DFT results

Crystal, Symmetry, System, Functional, Remark, Result, experiment
C-type Y2O3, -, vacant O site adjacent to substitutional Ge on the Y site, r2SCAN, some electrons of Ge_Y(-2) may be the host's own, "pair binding energy (Ge_{Y}^{-2} + Va_{O}^{0} -> (Ge_{Y}-Va_{O})^{-2}, > 0 is attractive) 1.75 eV", -
Na2Sc2TcO6, C2/m, -, r2SCAN, -, mean Bader effective charge QB of Na 0.88 e; mean Bader effective charge QB of Sc 2.06 e; mean Bader effective charge QB of Tc 2.02 e; mean Bader effective charge QB of O -1.32 e, -
rock-salt SnSb, "Fm-3m, No. 225", "(100) surface, outermost layer SnSb, subsurface SnSb", r²SCAN+rVV10, -, average surface stress (fxx + fyy)/2 (positive in tension) 0.4 N/m, -
B19 MoRh, -, -, PET-OMAD-S (machine-learned potential), without LO-TO splitting, top zone-centre optical mode 211 cm^-1, -
hexagonal Pd3Co, "P6_3/mmc, No. 194", -, r2SCAN, -, mean density of states in a window of roughly ±0.2 eV centred on EF 1.068 states/eV per atom; spin polarization near the Fermi level -75.78 %; largest on-site spin moment 2.314 Bohr magnetons, "Pd3Co (phase not stated): ordered moment 2 μB (for Co, neutron diffraction)"
BiAsN, Cm, -, r²SCAN+rVV10, -, As 4p PDOS per atom integrated over occupied states 3.2; occupied As 4p band center relative to the valence band maximum -2.83 eV; N 2p PDOS per atom integrated over occupied states 3.0; occupied N 2p band center relative to the valence band maximum -8.28 eV, -
tetragonal MgFeRhO4, "P4_122, No. 91", -, r²SCAN+U, without LO-TO splitting, top zone-centre optical mode 675 cm^-1, -
tetragonal Tm2Ge2O7, "P4_12_12, No. 92", at 600 kelvin, r2SCAN, -, κL ∥ a (within one 100 nm grain) 1.9 W m-1 K-1; lattice thermal conductivity along the b axis within a single 100 nm grain 1.9 W m-1 K-1; lattice thermal conductivity κL of an individual 100 nm crystallite along the c axis 2.3 W m-1 K-1, -
hexagonal Ti2P, "P-62m, No. 189", -, r2SCAN, -, temperature coefficient of resistance (TCR) at 300 K 0.39 % per K; 77 K resistivity 15 uOhm cm; 8 nm wire resistivity at 300 K along the best of three axes 160 uOhm cm; current-weighted average electron MFP ⟨ℓ⟩ at 300 K 2.0 nm; Drude lifetime τD at T = 300 K 6.5 fs; electronic heat conductivity λe at 300 K by the Wiedemann–Franz–Lorenz law 5.0 W m-1 K-1, -
K2HfH6, P-62m, +0.5% biaxial strain in the (0001) plane, r2SCAN, -, unit-cell edge length a 6.349 Å; lattice constant c 3.254 Å; ρ 3.840 g cm⁻³; avg. NN distance rNN 2.142 Å; min. K–1NN distance 2.658 Å; longest K bond length in the first coordination shell 2.739 Å, -
AgCuGeSe3, Cc, electrons, HSE06 with spin–orbit coupling, -, peak τ-scaled power factor σS²/τ at 300 K 2.4 ×10¹⁰ W/(m K² s); peak τ-scaled power factor σS²/τ at 600 K 8.9 ×10¹⁰ W/(m K² s); peak τ-scaled power factor σS²/τ at 900 K 17 ×10¹⁰ W/(m K² s), -
orthorhombic TaMnRhPt, "Pmmm, No. 47", -, r2SCAN, -, shear modulus 105 GPa; elastic modulus (E) 272 GPa; Poisson ratio (ν) 0.30; ρ 14.9 g cm⁻³; bulk modulus 225 GPa; Ranganathan–Ostoja-Starzewski anisotropy index 0.33, -
BeCu2Cl4, I-42m, -, PET-OMat-S+D3(BJ) (machine-learned potential), -, mean atomic volume 19 Å³/atom, -
CuRh(SO4)2, C2/m, -, r2SCAN, -, spin polarization at EF -100 %, -
orthorhombic Y4PtSn8, "Pmm2, No. 25", -, r2SCAN, -, average interband contribution to Im(ε) in the 800–2500 nm range 37, -
orthorhombic GeO2, "Pna2_1, No. 33", -, r2SCAN, -, density-of-states mass of conduction electrons 0.48 m0; effective conduction band density of states (300 K) 8.2e+18 cm⁻³; spacing of the two lowest CBs 2.65 eV; mh 6.6 m0; valence band DOS mass 12 m0; 300 K effective density of valence-band states NV 1.1e+21 cm⁻³, -
monoclinic BaInF6, "P2/c, No. 13", -, r2SCAN, -, magnetic moment 0.0 Bohr magnetons per atom, -
tetragonal Cu4CdZnSn2S8, "P-42m, No. 111", -, r2SCAN, -, "root mean square atomic displacement (Sn, ∥ c, 298 K) 0.093 Å; root-mean-square displacement of tin perpendicular to the c axis at 298 K 0.094 Å; root mean square atomic displacement (S, ∥ c, 298 K) 0.098 Å; root-mean-square displacement of sulfur perpendicular to the c axis at 298 K 0.100 Å", -
orthorhombic Cu2MgIn2S5, "C222_1, No. 20", -, "MPB, on r²SCAN with the gap of HSE06", -, "minimum waveguide pitch (two guides, λ = 1310 nm) 1313 nm", -
monoclinic BaPbSn, "P2_1/m, No. 11", -, r²SCAN+rVV10, -, enthalpy of formation -0.7 eV per atom, -
rhombohedral Fr2LiMn3F12, "R-3, No. 148", -, r²SCAN with spin–orbit coupling, -, orbital contribution to the Mn magnetic moment with spins oriented along the a axis -0.016 Bohr magnetons, -
orthorhombic La3Rh4Ge4, "Immm, No. 71", -, r2SCAN, has imaginary modes; without LO-TO splitting, top zone-centre optical mode 248 cm^-1, -
orthorhombic Hf2ZnN, "Cmcm, No. 63", (001) surface, r2SCAN, -, surface energy γ 1.8 J/m2, -
orthorhombic La3Ni2Ge2, "Pbcm, No. 57", -, PBEsol, -, ρ 7.64 g cm⁻³; decomposition energy (negative if stable) 13 meV atom⁻¹; DOS at EF 0.84 per eV per atom, -
Ti6FeAl2, P-62m, -, r2SCAN, -, main component Vzz of the EFG tensor at Fe 9.10 ×10²¹ V/m²; (Vxx − Vyy)/Vzz at the Fe site 0.02; main component Vzz of the EFG tensor at Al 2.78 ×10²¹ V/m²; (Vxx − Vyy)/Vzz at the Al site 0.07; magnitude of CQ(Al) 9.86 MHz; highest pure quadrupole resonance frequency of aluminum 2.96 MHz, -
trigonal MnCoGa, "P-3m1, No. 164", "double counting: fixed, bands: pbesol, kelvin: 600", PBEsol+DMFT at 600 K with a fixed double counting, -, "proportion of states on the magnetic ions at the poorer edge of the DMFT band gap, defined as 0 if the gap is absent or set by a broad band 0.00 %", -
rhombohedral Ba2CuAg, "R3m, No. 160", -, r²SCAN+rVV10, -, "monolayer strain on release from the crystal -0.4 %; basal spacing of the crystal 8.23 Å; d_min (interlayer, atom to atom) 4.85 Å", -
C54 TiSi2, Fddd, -, BEEF-vdW, -, compression modulus 147 GPa, "bulk modulus 148.9 GPa (single crystal, Hill average of Nakamura's measured elastic constants)"
trigonal InGaSnF6, "P3m1, No. 156", p-type conduction, r²SCAN with spin–orbit coupling, -, peak τ-scaled power factor σS²/τ at 300 K 16 ×10¹⁰ W/(m K² s); peak τ-scaled power factor σS²/τ at 600 K 24 ×10¹⁰ W/(m K² s); peak τ-scaled power factor σS²/τ at 900 K 25 ×10¹⁰ W/(m K² s), -
amorphous Zr56B25Ir14Si5, -, -, r2SCAN, a learned potential made the glass; this method failed its lab check, κe + κL at 100 K 1.55 W m-1 K-1; κe + κL at 150 K 2.18 W m-1 K-1; κe + κL at 200 K 2.78 W m-1 K-1; κe + κL at 250 K 3.37 W m-1 K-1; κe + κL at 400 K 5.16 W m-1 K-1; κe + κL at 500 K 6.38 W m-1 K-1, -
trigonal AgScTe2, "P-3m1, No. 164", p-type conduction, r²SCAN with spin–orbit coupling, "The undoped crystal's own electrons and holes change the coefficient by 10 μV/K or more up to 10¹⁸ per cm³ at 300 K, up to 10¹⁹ at 600 K and up to 10²⁰ at 900 K, and the second set's often at heavier doping and lower temperature too. Those values hang on the gap, and on giving electrons and holes the same relaxation time. r2SCAN usually makes a gap too narrow. HSE06 gives these bands a gap of 0.52 eV", thermoelectric power (TEP) at 600 K with doping of 1e+18 per cubic centimetre 59 μV/K; thermoelectric power (TEP) at 600 K with doping of 1e+19 per cubic centimetre 130 μV/K; thermoelectric power (TEP) at 600 K with doping of 1e+20 per cubic centimetre 87 μV/K, -
monoclinic Pb2CdUO6, "P2_1/c, No. 14", -, r2SCAN, -, energy offset between the first and second valence bands 0.00 eV, -